{"compound": "CaPdAuGa", "space_group": "R3m", "method": "r2SCAN meta-GGA", "remark": "doubtful: two programs disagree under PBEsol", "resistivity times mean free path, ρλ (in the basal plane) [10⁻¹⁶ Ω m²]": 8.654, "resistivity times mean free path, ρλ (along c) [10⁻¹⁶ Ω m²]": 22.87}
{"compound": "hafnium silicon telluride (HfSiTe)", "space_group": "P4/ncc", "method": "r2SCAN+D4", "barrier to sliding [meV/Å²]": 0.38, "barrier to sliding, at the harder gap if there are two [meV/Å²]": 0.38}
{"compound": "Li2VOF4", "space_group": "Cc", "method": "r2SCAN+U", "distance to the next valence band of its spin [eV]": 0.00, "distance to the valence top of the other spin [eV]": 2.33}
{"compound": "Y3Si3O10F", "space_group": "P21/c", "method": "r2SCAN meta-GGA", "shear modulus [GPa]": 61, "Young's modulus [GPa]": 157}
{"compound": "SnSiGe2", "space_group": "P-4m2", "method": "PET-OMAD-S (machine-learned potential)", "volume [Å³/atom]": 24.6}
{"compound": "CrGa2Sb2", "space_group": "Ibam", "method": "r2SCAN meta-GGA", "density of states within about 0.2 eV of the Fermi level [states/eV per atom]": 0.138, "spin polarisation near the Fermi level [%]": -9.69, "largest spin moment on one atom [μB]": 2.275, "measured": "CrGa2Sb2 (orthorhombic Iba2): ordered moment = 1.5 μB (ceramic, for Cr, SQUID magnetometry)"}
{"compound": "ZnInAsTe", "space_group": "I212121", "method": "r2SCAN meta-GGA", "volume [Å³/atom]": 28.6}
{"compound": "ScAmSe3", "space_group": "Cmcm", "method": "r2SCAN meta-GGA", "energy of formation [eV/atom]": -1.87}
{"compound": "sarcopside-type Ni3(PO4)2", "space_group": "P21/c", "system": "O and P on each other's sites, charge: 0", "method": "r2SCAN+U", "remark": "ends as another defect, in which an exchanged atom lies far from the site that it was given", "energy to exchange two nearby atoms [eV]": 11.99}
{"compound": "BiSbTe3", "space_group": "P2/m", "method": "r2SCAN with spin–orbit coupling", "remark": "The undoped crystal's own electrons and holes change the coefficient by 10 μV/K or more up to 10¹⁹ per cm³ at 300 K, up to 10²⁰ at 600 K and up to 10²⁰ at 900 K, and the second set's often at heavier doping and lower temperature too. Those values hang on the gap, and on giving electrons and holes the same relaxation time. r2SCAN usually makes a gap too narrow. HSE06 gives these bands a gap of 0.12 eV", "undoped Seebeck coefficient (best conducting, 300 K) [μV/K]": 53, "undoped Seebeck coefficient (best conducting, 600 K) [μV/K]": 17, "undoped Seebeck coefficient (second, 300 K) [μV/K]": 58, "undoped Seebeck coefficient (second, 600 K) [μV/K]": 21}
{"compound": "P6/mmm NbAu2(10-10) on C2/c SrAl4O7(100)", "method": "r2SCAN+rVV10", "shortest distance across [Å]": 2.03, "interface dipole [eV]": 2.37}
{"compound": "Ca3CrN3", "space_group": "Cmcm", "method": "r2SCAN shifted to the HSE06 gap", "refractive index at 589 nm (along a)": 2.62, "refractive index at 589 nm (along b)": 3.13, "refractive index at 589 nm (along c)": 3.87}
{"compound": "antimony sulfobromide (SbSBr)", "space_group": "Pnma", "method": "vdW-DF3-opt2", "energy of formation [eV/atom]": -0.49}
{"compound": "YSbS", "space_group": "I4/mmm", "method": "r2SCAN meta-GGA", "nearest neighbours (Y–S) [Å]": 2.74, "nearest neighbours (Sb–Sb) [Å]": 2.87}
{"compound": "Rb2TlVI6", "space_group": "R-3", "method": "r2SCAN+U+rVV10", "energy above hull [meV/atom]": 43, "density [g/cm³]": 4.70, "formation energy with spin-orbit coupling [eV/atom]": -1.002}
{"compound": "Fe4Al3B2", "space_group": "P4/mmm", "method": "r2SCAN meta-GGA", "mean Bader charge (Fe) [e]": -0.92, "mean Bader charge (Al) [e]": 1.90, "mean Bader charge (B) [e]": -1.01}
{"compound": "ScGaAl2N4", "space_group": "Pmm2", "method": "RPA@r2SCAN", "energy of formation [eV/atom]": -1.31}
{"compound": "InGeTaS5", "space_group": "P-1", "method": "r2SCAN shifted to the HSE06 gap", "calculated onset above band gap [eV]": 0.53, "onset of direct absorption at 10 per μm [eV]": 1.80, "direct absorption at 589 nm [per μm]": 16, "efficiency of an ideal solar cell 0.5 μm thick by direct absorption [%]": 17.0}
{"compound": "CoCrO4", "space_group": "Cmcm", "system": "at 600 K", "method": "r2SCAN+U", "cubic forces at classical thermal displacements percent of harmonic": 20, "four phonon percent of heat carrying phonons scattering": 12, "tunnelling percent of conductivity": 10}
{"compound": "Cu2InAlSe2S2", "space_group": "P1", "method": "phonons at Γ and the response to a field (r2SCAN)", "static permittivity, as AMSET was given it": 10.2, "polar phonon's effective energy [meV]": 32}
{"compound": "Cu4TeSe5", "space_group": "Pmmn", "system": "I substituting for Se (next to 4 Cu), 1 in 20", "method": "DFT (PBEsol)", "substitution energy [eV]": 0.16}
{"compound": "Zn0.4375Cd0.5625Se/Zn0.1875Mg0.8125Se0.75Te0.25 (substrate: InP(001))", "method": "HSE06 with spin–orbit coupling", "electron barrier from the first layer into the second [eV]": 0.944, "hole barrier from the first layer into the second [eV]": 0.0671, "calculated first layer's gap [eV]": 1.68, "calculated second layer's gap [eV]": 2.70}
{"compound": "BaCa3Se4 (110)", "space_group": "P4/mmm", "system": "6.1 Å slab", "method": "HSEsol", "surface electron affinity [eV]": 1.90}
{"compound": "ZrTiF6", "space_group": "R-3m", "method": "r2SCAN+U and HSE06", "electronic permittivity": 2.43, "ionic permittivity": 2.59, "refractive index": 1.56, "birefringence": 0.015, "reflectance below the gap": 0.048, "electronic polarisability [Å³ per formula unit]": 10.9}